| Compound | Symmetry | Case | Method | Remark | Result | experiment |
|---|---|---|---|---|---|---|
| BaLaAuTeS<sub>2</sub> | Cmcm | - | r2SCAN+rVV10 shifted to the HSE06 gap | - | refractive index along the a axis at 589 nm 2.96; refractive index n along [010] at λ = 589 nm 2.83; refractive index along the c axis at 589 nm 2.86 | - |
| WFe2 | P63/mmc | - | DFT-r2SCAN | - | bulk elastic modulus 229 GPa | - |
| ZnScInF<sub>6</sub> | P312 | - | DFT-r2SCAN | - | bulk elastic modulus 36 GPa | - |
| germanium(IV) sulfide | I-42d | - | r2SCAN+rVV10 | - | ρ<sub>calc</sub> 3.09 g/cm³; ΔE vs. competing phases 42 meV/atom; crystal binding energy relative to isolated atoms 3.76 eV/atom | GeS2 (phase not stated): density 3.01 g/cm³, cohesive energy 3.63 eV per atom (heats of formation) |
| SrCaZnSbP | Cmc2<sub>1</sub> | holes | r2SCAN + SOC | The undoped crystal's own electrons and holes change the coefficient by 10 μV/K or more up to 10¹⁸ per cm³ at 600 K and up to 10¹⁹ at 900 K, and the second set's often at heavier doping and lower temperature too. Those values hang on the gap, and on giving electrons and holes the same relaxation time. r2SCAN usually makes a gap too narrow. HSE06 gives these bands a gap of 0.61 eV | peak thermoelectric power factor per relaxation time at 300 K 2.9 ×10¹⁰ W/(m K² s); peak thermoelectric power factor per relaxation time at 600 K 8.0 ×10¹⁰ W/(m K² s); peak thermoelectric power factor per relaxation time at 900 K 14 ×10¹⁰ W/(m K² s) | - |
| Dy3S2Cl5 | Pnma | - | r2SCAN shifted to the HSE06 gap | 4f levels left out | direct optical absorption onset E<sub>onset</sub> at 1 μm⁻¹ 4.40 eV; calculated E<sub>onset</sub> − E<sub>g</sub> 0.09 eV; direct optical absorption onset E<sub>onset</sub> at 10 μm⁻¹ 4.49 eV; α at 589 nm (direct transitions only) 0.00 per μm; photovoltaic efficiency limit of a 0.5 μm film from direct optical transitions 0.0 % | - |
| ordered Mg<sub>0.5</sub>Zn<sub>2.5</sub>Ga<sub>4</sub> | I-4 | - | DFT-r2SCAN | - | ω<sub>p</sub> 3.35 eV; RMS Fermi velocity 7.14 ×10⁵ m/s; product of resistivity and mean free path 33.6 ×10⁻¹⁶ Ω m²; minimum plasma energy ħω_p 3.29 eV; ω<sub>p</sub>,max 3.46 eV; ρ<sub>0λ</sub> along the best axis 31.6 ×10⁻¹⁶ Ω m² | - |
| Cs<sub>2</sub>RbPtO<sub>2</sub> | Pnnm | - | r2SCAN+rVV10 | - | magnitude of C<sub>Q</sub>(Rb) 42.3 MHz; highest NQR transition frequency for Rb 21.7 MHz; principal component of the electric field gradient at the oxygen site -8.45 ×10²¹ V/m²; quadrupole asymmetry parameter for oxygen 0.02; magnitude of C<sub>Q</sub>(O) 5.23 MHz; highest NQR transition frequency for O 1.57 MHz | - |
| AgNCO | P2<sub>1</sub>/m | -1.5% uniaxial strain along [100] | r2SCAN+D3(BJ) | without LO-TO splitting | highest optical phonon frequency at Γ 2248 cm⁻¹ | unstrained AgNCO (P21/m): highest zone-centre phonon 2152 cm⁻¹ (powder, FT-IR absorption) |
| K2PuI4Br2 | C2/m | - | r2SCAN+rVV10 shifted to the HSE06 gap | - | n<sub>∞</sub> 2.06; electronic dielectric constant 4.25; index of refraction at 589 nm 2.24; long-wavelength birefringence 0.127; Δn(589 nm) 0.512; direct optical absorption onset E<sub>onset</sub> at 1 μm⁻¹ 1.70 eV | - |
| CrMn2Si | P4/mmm | - | DFT-r2SCAN | - | bulk elastic modulus 282 GPa | - |
| Zr<sub>2</sub>GeSbTe<sub>2</sub> | P-4m2 | - | rev-vdW-DF2 | - | formation energy from the elements -0.77 eV/atom | - |
| Co3Pd5 | Cmmm | - | r2SCAN + SOC | - | spin magnetisation 0.83 T | - |
| alpha′-gallium sesquisulfide | Cc | - | DFT-r2SCAN | - | Frohlich constant for electrons 0.829; electron polaron stabilization energy 28 meV; polaronic electron mass 0.33 mₑ; Fröhlich coupling constant α for holes 2.00; hole polaron stabilization energy 72 meV; averaged LO-phonon energy E<sub>LO</sub> 33 meV | - |
| BaIrIn | P2<sub>1</sub>/c | - | DFT-r2SCAN | - | minimum Ir–In interatomic distance 2.59 Å; minimum Ba–Ir interatomic distance 3.09 Å | - |
| zinc indium telluride | I-4 | - | DD-r2SCANH with spin-orbit coupling | - | calculated bandgap energy 1.64 eV | band gap 1.4 eV (indirect, photoconductivity) |